PBEsol run on TaHfC2 (space group P-3m1) finished: volume = 12.2 Å³ per atom
r2SCAN+rVV10 run on KSiB5 (space group P4mm) finished: volume = 12.4 Å³ per atom
r²SCAN run on NiAl (space group P213) finished: volume = 12.0 Å³ per atom; vs lab value: NiAl (Pm-3m): volume = 11.96 Å³/atom (diffraction)
r²SCAN run on SrCaBe4Si4 (space group P2/m), no spin finished: volume = 15.7 Å³ per atom